With r2SCAN, we obtain for hexagonal Al3AuSc3Ge2 [P-62m] an elastic constant (C11) of 154 GPa, an elastic constant (C12) of 79.2 GPa, an elastic constant (C13) of 68.6 GPa, an elastic constant (C33) of 189 GPa and an elastic constant (C44) of 73.3 GPa. With r2SCAN, we obtain for monoclinic Ag5Br2F3 [C2/m] a mean electron mass of 0.29 m_e. Calculations on cubic InRh2Li [Fm-3m] with HISS yield a lowest optical phonon at the zone centre (negative if imaginary) of 175.5 cm⁻¹. With r2SCAN, we obtain for the (101) surface of rammelsbergite (NiAs2) [Pnnm] (ending in As over Ni) a work function of 5.1 eV. Calculations on cubic Zn2V3N [P4132] (double counting: fixed, bands: pbesol, kelvin: 600) with PBEsol+DMFT at 600 K with a fixed double counting yield a magnetic ions' share of the states at the poorer edge of the gap by DMFT, taken as 0 if there is no gap or a wide band sets it of 0.00 %. With HSE06+SOC, we obtain for hole carriers in rhombohedral silver bismuth diselenide a Seebeck coefficient at 900 K (doping 1e+18 per cm³) of 144 μV/K, a Seebeck coefficient at 900 K (doping 1e+19 per cm³) of 281 μV/K, a Seebeck coefficient at 900 K (doping 1e+20 per cm³) of 323 μV/K and a Seebeck coefficient at 900 K (doping 1e+21 per cm³) of 146 μV/K. With r2SCAN, we obtain for hexagonal MnNa6S4 [P63mc] (absolute temperature 300 K) a lattice thermal conductivity within one 100 nm grain (a) of 1.2 W/(m K), a lattice thermal conductivity within one 100 nm grain (b) of 1.2 W/(m K) and a lattice thermal conductivity within one 100 nm grain (c) of 1.3 W/(m K). Calculations on orthorhombic Ni5Mn [Fmmm] with r2SCAN (remark: doubtful) yield a lattice constant a of 5.006 Å, a lattice constant b of 5.007 Å and a lattice constant c of 20.90 Å. With rVV10, we obtain for neutral interstitial Pt (Pt_i) in trigonal PtNbHfS6 [P3m1] (36-atom simulation cell) a density of states within about 0.4 eV of the Fermi level of 0.293 states/eV per atom. Calculations on orthorhombic Mn2RbCl5 [Cmcm] with r²SCAN+U+rVV10 (remark: without LO-TO splitting) yield a top optical phonon of 284 cm-1. With PBEsol, we obtain for LaYFe2Rh2GeSi3 [P4mm] a density of 7.25 g/cm³ and a states at Fermi level of 0.52 per eV per atom. Calculations on B19 TiNi [Pmma] with r2SCAN yield a lowest optical phonon at the zone centre (negative if imaginary) of 107.5 cm⁻¹. Calculations on triclinic C19Cr2Fe3O19Sb2 [P-1] (uniaxially strained by -2% along [010]) with r²SCAN+rVV10 yield a lattice constant a of 8.839 Å, a lattice constant b of 9.965 Å, a lattice constant c of 15.80 Å, a density of 2.567 g/cm³, a mean distance to the nearest neighbour of 1.278 Å and a shortest distance from C to its first shell of neighbours of 1.142 Å. In experiments on C19Cr2Fe3O19Sb2 (P-1), a = 9.105, b = 10.458, c = 16.242 Å (single crystal, 293 K, single-crystal X-ray diffraction, on the paper's own axes). With r2SCAN, we obtain for tetragonal InAgSiS4 [I-4] (remark: signs depend on the cell's orientation) a second-harmonic coefficient (d31) of 24.3 pm/V and a second-harmonic coefficient (d14) of -14.6 pm/V. Calculations on trigonal PbCa2Cs3I9 [P-3m1] with r²SCAN+rVV10 yield an electrons per atom (filled shells, Cs 5p) of 6.0, a band centre from the valence band top (filled shells, Cs 5p) of -7.53 eV, an electrons per atom (filled shells, Pb 6s) of 2.0, a band centre from the valence band top (filled shells, Pb 6s) of -6.41 eV, an electrons per atom (filled shells, Pb 6p) of 1.6 and an electrons per atom (filled shells, I 5p) of 5.6. Calculations on Ge0.9375Sn0.0625/Si0.875Sn0.125 on Ge(001) with HSE06+SOC yield an electron barrier from the first layer into the second of -0.444 eV, a hole barrier from the first layer into the second of 0.532 eV and a calculated first layer's gap of 0.546 eV.